Computed values

## AgGaMo2O8 in #164
r2SCAN shifted to the HSE06 gap results
long-wavelength refractive index: 1.98
electronic part of the relative permittivity (εel): 3.92
refractive index at 589 nm: 2.03
Δn(λ → ∞): 0.026
birefringence at 589 nm: 0.022
constringence: 29

## Ag4AuIn in C2/m
r²SCAN results
N_4d(EF) of Ag in states/(eV·Ag atom): 0.046
N_5d(EF) of Au in states/(eV·Au atom): 0.070
N_5s(EF) of In in states/(eV·In atom): 0.12
N_5p(EF) of In in states/(eV·In atom): 0.53

## LaIrGeN in P4/nmm
vdW-DF3-opt2 results
electronic DOS in a window of about ±0.2 eV centered on the Fermi energy: 0.330 states/eV per atom

## C-type vanadium(III) metaphosphate, neutral vanadium-site vacancy (v_V), Wyckoff position 4a at (0, 0.08, 0), V-rich limit
r2SCAN+U results
ΔEf: 9.81 eV

## MgK2SnS4 in P-42m
LDA results
remark: doubtful: it includes the strain energy of another functional's geometry
formation energy: -1.03 eV atom⁻¹

## AlB2-type MgB2 in P6/mmm
SCAN results
K0: 156 GPa
expt.: bulk modulus = 151 GPa (X-ray powder diffraction in diamond anvil cell)

## B2 HfRu in #221
LAK results
formation energy: -0.94 eV atom⁻¹
expt.: formation enthalpy = -183.6 kJ/mol (calorimetry)

## Cs2UF8 in #44
r²SCAN results
mean Bader atomic volume of cesium: 36.5 Å3
mean Bader atomic volume of uranium: 13.0 Å3
mean Bader atomic volume of fluorine: 15.9 Å3

## Sc2Fe in #139
r²SCAN results
bulk modulus (K): 66.6 GPa

## Sc2RuNi in #123
HSE06 results
remark: doubtful
mean magnitude of the group velocity on the Fermi surface: 5.201 10⁵ m/s

## Pt4Au in #12
HSE06 results
atomic volume: 15.6 Å³ per atom

## Sr3SnS4 in #25
r2SCAN+rVV10 and r2SCAN results
remark: signs depend on the cell's orientation
d15: 16.1 pC/N
d24: -12.1 pC/N
d31: -2.4 pC/N
d32: -1.6 pC/N
d33: 7.4 pC/N